Mn₃Ge₄S₃Se₄ (space group R3m) | SevenNet-l3i5 (machine-learned potential) (remark: not the ground state) | lowest optical phonon at the zone centre (negative if imaginary) -65.16 cm⁻¹
ScAgSrSe₂S (space group Cmcm) | r2SCAN | highest phonon frequency 318 cm-1 | highest longitudinal phonon frequency at gamma 309 cm-1 | mean phonon frequency 140 cm-1 | Debye temperature of the mean phonon frequency 269 K | widest phonon gap 0 cm-1 | zero point energy 26.1 meV/atom
amorphous Hf0.6Y0.4O1.8 on 4H-SiC | r²SCAN with hybrid band edges (remark: a learned potential made the glass) | hole barrier 2.462 eV
Mg₂La₃ (space group I4/mmm) | r2SCAN | states at the Fermi level 0.93 per eV per atom
Ru₂SrO₆ (space group P3̄1m) | GW (G0W0 from r²SCAN) | calculated band gap 1.61 eV [measured: band gap = 0.4 eV (single crystal, 10 K, Ru L3 RIXS)]
ScTe₅ (space group Cmcm) | r²SCAN+rVV10 | states at the Fermi level per eV per atom of its element (Sc 3d) 0.20 | states at the Fermi level per eV per atom of its element (Te 5s) 0.009 | states at the Fermi level per eV per atom of its element (Te 5p) 0.25
SnCa₂S₄ (space group Cmmm), evaluated at temperature T = 300 K | r²SCAN+rVV10 | frequency below which heat is carried in 100 nm grains (50%) 92 cm-1 | frequency below which heat is carried in 100 nm grains (90%) 210 cm-1
PbNb₅Ti₂Zr₂ (space group P4/mmm) | PBEsol | bulk modulus 134 GPa
ScNiSi–Si(100) interface | r2SCAN | interface energy 0.90 J/m²
PbAg₈ (space group I4/mmm) | PET-MAD-S 1.6 (machine-learned potential) | lowest optical phonon at the zone centre (negative if imaginary) 64.84 cm⁻¹
Mg₂SeS (space group R3̄m), S_Se defect, optimal growth conditions for forming the defect | r²SCAN with HSE06 band edges | formation energy with Fermi level in mid gap 0.08 eV
InPd₂Zr₂Sb (space group I4̄2d) | r2SCAN (remark: without LO-TO splitting) | top optical phonon 207 cm⁻¹
Ir₁₃Fe₃ (space group Amm2) | r2SCAN | states at Fermi level with spin-orbit coupling 0.82 per eV per atom | cohesive energy with spin-orbit coupling 6.12 eV/atom
Pd20Ag3P6 (space group Fm-3m) | r2SCAN | volume 15.0 Å³ per atom
In₅PdLa (space group P4/mmm) | r2SCAN | field gradient Vzz (La) 0.45 ×10²¹ V/m² | field gradient's asymmetry (La) 0.00 | quadrupole coupling size (La) 2.23 MHz | highest NQR line (La) 0.478 MHz | field gradient Vzz (Pd) -1.27 ×10²¹ V/m² | field gradient's asymmetry (Pd) 0.00
CrMg₂CaN₄ (space group Pmn2₁) | r2SCAN | energy of formation -0.95 eV per atom
GaMnTa (space group Imma) | r2SCAN | states at Fermi level with spin-orbit coupling 0.31 per eV per atom
Sn₃Si₄C₃ (space group R3m) | HSE06 | density of states within about 0.2 eV of the Fermi level 0.120 states/eV per atom
ZnRuP (space group Pnma), 99Ru Mössbauer spectroscopy | r2SCAN | isomer shift against Ru metal (Ru) -0.38 mm/s | quadrupole coupling (Ru) 0.14 mm/s | field gradient Vzz (Ru) 1.87 ×10²¹ V/m² | field gradient's asymmetry (Ru) 0.36
CoTeBr (space group Pmmn), free-standing 2D crystal, 1L | LDA (remark: doubtful: it includes the strain energy of another functional's geometry) | energy of formation -0.40 eV per atom
AlTiTaO6 (space group P-31c) | r2SCAN | quadrupole coupling size (Ti) 10.8 MHz | highest NQR line (Ti) 2.32 MHz | field gradient Vzz (Ta) -5.39 ×10²¹ V/m² | field gradient's asymmetry (Ta) 0.00 | quadrupole coupling size (Ta) 413 MHz | highest NQR line (Ta) 88.6 MHz
Zn₅Sc₄Ba (space group P4/mmm) | r2SCAN | resistivity times mean free path along worst axis 36.8 ×10⁻¹⁶ Ω m²
AlMnTe₄ (space group P2/m) | r²SCAN+rVV10 | nearest neighbours (Mn–Te) 2.69 Å | nearest neighbours (Al–Te) 2.76 Å
Sr2IrRuFe2Si4 (space group C222) | PET-OMat-S (machine-learned potential) | lowest optical phonon at the zone centre (negative if imaginary) 117.9 cm⁻¹
C₁₄H₁₀B₂Cl₄O₄ (space group P1̄) | LDA | volume 10.9 Å³ per atom
sinoite (disilicon dinitride oxide) | r2SCAN | static permittivity 5.9 [measured: static permittivity = 6.1 (ceramic, sintered with lithium oxide additive)]
C₃H₃N₅O₄ (space group P2₁/c) | r²SCAN+rVV10 | electrons per atom (filled shells, N 2p) 2.8 | band centre from the valence band top (filled shells, N 2p) -4.72 eV
BaZnO2 (space group P3121) | r2SCAN | lattice thermal conductivity along a at 300 K by the Boltzmann equation in r2SCAN 2.74 W/(m K) | lattice thermal conductivity along b at 300 K by the Boltzmann equation in r2SCAN 2.74 W/(m K) | lattice thermal conductivity along c at 300 K by the Boltzmann equation in r2SCAN 3.17 W/(m K) | free path beyond which half of the heat is carried at 300 K by the Boltzmann equation in r2SCAN 42.2 nm | mean lattice thermal conductivity with one isotope of each element at 300 K by the Boltzmann equation in r2SCAN 2.89 W/(m K) | share of the heat-carrying phonons' scattering that is by four-phonon collisions at 300 K by the Boltzmann equation in r2SCAN 9.7 %
V₂Ba₃S₇ (space group P6₃) | r²SCAN+rVV10 | net moment 0.17 μB per atom
P63/mmc Pm(0001) on Pnnm CaBr2(110) | r²SCAN+rVV10 with HSE06 band edges (remark: this method failed a lab check: a barrier's change between two metals on one substrate; 4f levels left out) | electron barrier 1.58 eV | hole barrier 4.30 eV
Ir₅Ce₂B₄ (space group Fmmm) | r2SCAN | site moments (Ce) 0.89 μB
Ti2VIr (space group P42/mmc) | r2SCAN | interband ε2 (0.5 eV) 79 | interband ε2 (0.75 eV) 61 | interband ε2 (1 eV) 45 | interband ε2 (1.25 eV) 42 | interband ε2 (1.5 eV) 44 | interband ε2 (2 eV) 32